compound & symmetry & system & method & remark & result & experiment \\
\hline
AlCrWO$_6$ & P$\bar{3}$1c & - & r2SCAN+U & - & Cr-site μ$_{spin}$ magnitude (incl. SOC) 2.48 μ_B & - \\
KBH4 & P42/nmc & - & HSE06 & - & calculated direct band gap 7.41 eV; calculated band gap with SOC 7.40 eV & - \\
CrB-type yttrium monosilicide & Cmcm & - & isotropic Eliashberg theory in r2SCAN & - & r2SCAN superconducting transition temperature from isotropic Eliashberg theory including any spin-orbit correction 0.0 K & - \\
Ni$_5$SiBi & P4/mmm & - & r2SCAN & - & stiffness matrix element C$_{11}$ 249 GPa; stiffness matrix element C$_{12}$ 133 GPa; stiffness matrix element C$_{13}$ 133 GPa; stiffness matrix element C$_{33}$ 235 GPa; stiffness matrix element C$_{44}$ 52.4 GPa; stiffness matrix element C$_{66}$ 69.7 GPa & - \\
AgNiCo$_3$O$_8$ & C2/m & - & r2SCAN+U & - & bulk modulus 96 GPa & - \\
TiIrZnCu & F-43m & - & PET-OMAD-S (machine-learned potential) & - & lowest q = 0 optical phonon frequency ν$_{opt}$ (minus sign if imaginary) 129.0 1/cm & - \\
TiFe$_4$Ir & F$\bar{4}$3m & - & PBEsol & - & lattice parameter along the a axis 6.579 Å; calculated density 10.81 g/cm³; mean distance to the closest neighbouring atom 2.456 Å; shortest Ir nearest-neighbour distance 2.728 Å; largest Ir–ligand distance in the first coordination shell 2.849 Å & - \\
single-layer α-In$_2$Se$_3$ (octahedral indium down) supported on tantalum diselenide & - & - & r2SCAN+rVV10 & - & energy per unit area to separate the interface into unrelaxed slabs 0.253 J m-2; height of the monolayer above the substrate surface 3.404 Å; WF of the contact 5.613 eV; vacuum level (VL) shift due to the added sheet -1.346 eV & - \\
Li4YPu3S8 & R-3m & - & r2SCAN & - & ⟨q$_{Bader}$⟩(Li) 0.91 e; ⟨q$_{Bader}$⟩(Y) 2.02 e; ⟨q$_{Bader}$⟩(Pu) 1.80 e; ⟨q$_{Bader}$⟩(S) -1.38 e & - \\
Mn2Sc2O7 & Fd-3m & (331) surface & r2SCAN & may be polar & surface formation energy 1.62 J m-2 & - \\
Y$_2$LuAlO & P4/mmm & at 15 GPa & WC & - & DOS within ~0.2 eV of E$_F$ 0.484 states/eV per atom & - \\
Mg2NbRh2 & Cmmm & - & r2SCAN & - & optical reflectivity R at 450 nm 59 %; optical reflectivity R at 550 nm 57 %; optical reflectivity R at 633 nm 63 %; optical reflectivity R at 650 nm 63 % & - \\
gold(001) deposited on potassium bromide (110) & - & - & r2SCAN+rVV10 with HSE06 band edges & - & Φ$_{Bn}$ 2.85 eV & - \\
Pb$_2$CaB$_6$O$_{12}$ & R$\bar{3}$ & - & MACE-MPA-0 (machine-learned potential) & - & G$_{Hill}$ 22.91 GPa; Hill-averaged Young's modulus 57.45 GPa; elastic constant C$_{11}$ 119.5 GPa; elastic constant C$_{12}$ 31.74 GPa; elastic constant C$_{13}$ 6.04 GPa; elastic constant C$_{33}$ 56.26 GPa & - \\
Ba$_3$Ti$_2$O$_7$ & Fmm2 & - & r2SCAN & - & r2SCAN band gap without spin-orbit coupling 2.77 eV & - \\
Au$_2$SnF$_8$ & P$\bar{1}$ & p-type transport & HSE06 + SOC & The holes are so heavy that they may hop rather than move in bands, which the calculation assumes & thermoelectric power at 300 K and a carrier density of 1e+18 cm⁻³ 784 uV/K; thermoelectric power at 300 K and a carrier density of 1e+19 cm⁻³ 585 uV/K; thermoelectric power at 300 K and a carrier density of 1e+20 cm⁻³ 387 uV/K; thermoelectric power at 300 K and a carrier density of 1e+21 cm⁻³ 189 uV/K & - \\
Ruddlesden-Popper Sr$_2$CoO$_4$ & - & - & r2SCAN & - & calculated density 5.53 g/cm³; energy relative to the most stable decomposition products 18 meV/atom; crystal binding energy relative to isolated atoms 5.09 eV per atom; D(E$_F$) 0.29 per eV per atom & - \\
3R-indium zinc sulfide & - & - & rVV10 & - & V/N 23.8 Å3/atom & volume = 22.65 Å³/atom (diffraction) \\
La$_4$ThBi$_5$ & I4/m & - & r2SCAN+rVV10 & - & V/N 35.7 Å3/atom & - \\
AlWO$_4$ & C2/m & - & r2SCAN+U & - & stiffness matrix element C$_{44}$ 155 GPa; stiffness matrix element C$_{55}$ 254 GPa; stiffness matrix element C$_{66}$ 155 GPa; stiffness matrix element C$_{15}$ 47.7 GPa; stiffness matrix element C$_{25}$ -36.1 GPa; stiffness matrix element C$_{35}$ 61.2 GPa & - \\
TiMoSn & I4/mmm & - & r2SCAN & metallic, and in good metals electrons carry most of the heat & K/μ 2.88; speed of sound (longitudinal) 4.93 km s⁻¹; transverse elastic wave velocity v$_t$ 2.40 km s⁻¹; average speed of sound 2.70 km s⁻¹; Debye characteristic temperature 301 K; minimum lattice thermal conductivity 0.76 W/mK & - \\
CsYHgSe3 & Cmcm & - & r2SCAN & - & calculated direct band gap 1.86 eV & band gap = 2.54 eV (orthorhombic, single crystal, (001) face, measured on (001) crystal face) \\
In$_2$GeSe & I$\bar{4}$2d & - & HSE06 + SOC & - & thermopower S (undoped, a direction, 300 K) -617 uV/K; thermopower S (undoped, a direction, 600 K) -282 uV/K; thermopower S (undoped, a direction, 900 K) -180 uV/K; intrinsic S$_{cc}$(300 K) -612 uV/K; intrinsic S$_{cc}$(600 K) -280 uV/K; intrinsic S$_{cc}$(900 K) -176 uV/K & - \\
Fe4Ge & I4/m & - & r2SCAN & - & small-sphere absorption in water over the 400–700 nm range 16 μm²/μm³; small-sphere absorption in water over the 700–1350 nm range 5.7 μm²/μm³ & - \\
Ca$_2$SiO$_4$ (C2S) & Imma & - & Boltzmann equation in r2SCAN & - & Wigner coherence term as a fraction of the total lattice thermal conductivity at 300 K (r2SCAN, Boltzmann transport) 10.77 %; highest-to-lowest directional ratio of lattice thermal conductivity κ$_l$ at 300 K obtained by solving the BTE with r2SCAN force constants 1.51; lattice thermal conductivity along the least conductive direction at 300 K (BTE, r2SCAN) 5.19 W/mK; average phonon broadening relative to mode frequency at 300 K from the BTE with the r2SCAN functional 1.70 %; r²SCAN-calculated mean κ$_{ph}$ at 300 K 6.3 W/mK & - \\
rock-salt SrO & Fm-3m & Cl on O's site, in the growth that favours it most & r2SCAN with HSE06 band edges & further charges may be stable & charge-state +1 formation energy (E$_F$ at the VB maximum) -2.51 eV; charge-state 0 formation energy (E$_F$ at the VB maximum) 2.27 eV & - \\
LiRhS$_2$ & R$\bar{3}$m & - & PBEsol & doubtful & mean clamped-ion dielectric constant 13.24; zero-frequency electronic refractive index (directional average) 3.639 & - \\
ordered Hf$_{0.5}$Zr$_{0.5}$O$_2$ & Pc & Ta$_{\mathrm{Hf}}$–Vac$_{\mathrm{Hf}}$ pair, modeled as an ordered alloy & r2SCAN & v_Hf can rearrange into a lower defect & E$_{bind}$ for Ta$_{\mathrm{Hf}}^{1+}$ + Vac$_{\mathrm{Hf}}^{2-}$ ⇌ (Ta$_{\mathrm{Hf}}$-Vac$_{\mathrm{Hf}}$)$^{1-}$ (> 0 is attractive) 0.55 eV; E$_{bind}$ for Ta$_{\mathrm{Hf}}^{1+}$ + Vac$_{\mathrm{Hf}}^{4-}$ ⇌ (Ta$_{\mathrm{Hf}}$-Vac$_{\mathrm{Hf}}$)$^{3-}$ (> 0 is attractive) 0.82 eV & - \\
CsBa$_2$TaO$_5$ & Immm & - & DD-RSH-CAM & - & calculated bandgap energy 5.95 eV & - \\
BeAl2Ge2As4 & C2 & - & r2SCAN+rVV10 & - & calculated density 4.39 g/cm³; energy relative to the most stable decomposition products 20 meV/atom & - \\
MnP-type nickel monosilicide & - & uniaxial [100] strain of +2%, laterally clamped & PBEsol & - & lowest q = 0 optical phonon frequency ν$_{opt}$ (minus sign if imaginary) 156.8 1/cm & - \\
Fr2NaBiBr6 & Fm-3m & - & r2SCAN+rVV10 & - & bulk modulus 20 GPa & - \\